With DFT-PBE, we obtain for CoMnTi (Imma) a maximum on-site magnetic moment of 1.42 μ_B, a magnetization of 0.00 T, an unsigned degree of spin polarisation at EF of 0.0 % and a ferromagnetic stabilization energy relative to the lowest competing magnetic order of -26 meV per magnetic atom. Calculations on AsLi₃ (Fm3̄m) with rSCAN yield a cell volume per atom of 14.4 Å³ per atom. When AsLi3 (P63/mmc) is measured, the volume is 16.27 Å³/atom (diffraction). With DFT (r2SCAN), we obtain for Ru₇Sb₃Ti₆ (P3m1) a √⟨v_F²⟩ of 1.04 10⁵ m/s. With DFT-PBEsol, we obtain for zinc-blende AlP (ε_biax = +3% in the (001) plane) a lowest Γ-point phonon frequency excluding acoustic modes (imaginary reported as negative) of 415.0 cm^-1, a direction-averaged lattice contribution to the thermal conductivity at 300 K of 82.03 W m⁻¹ K⁻¹, a 300 K lattice thermal conductivity (LTC) transverse to the c axis of 85.65 W m⁻¹ K⁻¹, a κL,c(300 K) of 74.78 W m⁻¹ K⁻¹ and a directionally averaged lattice thermal conductivity at 300 K without isotope scattering of 82.03 W m⁻¹ K⁻¹. As measured, unstrained AlP (F-43m) has a thermal conductivity of 0.9 W/(cm K) (300 K). As measured, unstrained AlP (zincblende, F-43m) has a thermal conductivity of 0.9 W/(cm K). With DFT (r2SCAN), we obtain for LaSSe (C2/m) a ρ of 4.93 g cm⁻³, an energy relative to the most stable decomposition products of 19 meV atom⁻¹ and a crystal binding energy relative to isolated atoms of 5.22 eV atom⁻¹. Calculations on CuNiSc₃Si (Cmcm) with DFT (r2SCAN) yield a maximum on-site magnetic moment of 0.05 μ_B, a magnetization of 0.02 T, an unsigned degree of spin polarisation at EF of 2 % and a ferromagnetic stabilization energy relative to the lowest competing magnetic order of 2 meV per magnetic atom. With DFT-PBE, we obtain for HMgPt₃ (Pm3̄m) a ρ of 15.48 g cm⁻³, an energy relative to the most stable decomposition products of 62 meV atom⁻¹, a crystal binding energy relative to isolated atoms of 4.48 eV atom⁻¹ and a density of states at the Fermi level of 0.69 per eV per atom. Calculations on Mn₇O₁₂Zr (Immm) with DFT (r2SCAN) yield a ρ of 5.51 g cm⁻³, an energy relative to the most stable decomposition products of 148 meV atom⁻¹, a crystal binding energy relative to isolated atoms of 5.30 eV atom⁻¹ and a density of states at the Fermi level of 0.13 per eV per atom. With DFT-PBEsol, we obtain for rutile O₂Sn (remark: without LO-TO splitting) a maximum zone-center phonon frequency (no LO-TO splitting) of 733 cm^-1. Experimentally, it has a highest zone-centre phonon of 779.5 cm⁻¹ (rutile, powder, 80 K, Raman spectroscopy). With WC, we obtain for hexagonal B₂Mg a lowest Γ-point phonon frequency excluding acoustic modes (imaginary reported as negative) of 356.5 cm^-1. Calculations on CTaW (R3m) with DFT (r2SCAN) yield a density of states within about 0.2 eV of the Fermi energy of 0.467 states/eV per atom and a ⟨vF⟩ of 5.363 10⁵ m/s. Calculations on BF₄Rb (I4̄2m) with DFT (r2SCAN) yield a centroid of the occupied Rb p-projected density of states of -6.01 eV. With DFT (r2SCAN), we obtain for As₂Pd₂Sr (I4/mmm) a formation energy of -0.85 eV atom⁻¹. Calculations on thiogallate-type Al₂CdSe₄ with DFT (r2SCAN) yield a net magnetic moment μ of 0.00 μ_B/atom. Calculations on a two-dimensional structure of α-GeSe (Pnma) (1-layer) with rev-vdW-DF2 (remark: doubtful) yield a cleavage energy Ecl of 0.46 J/m². Calculations on AlCdZr₃ (Cmcm) with DFT (r2SCAN) yield a net magnetic moment μ of 0.00 μ_B/atom.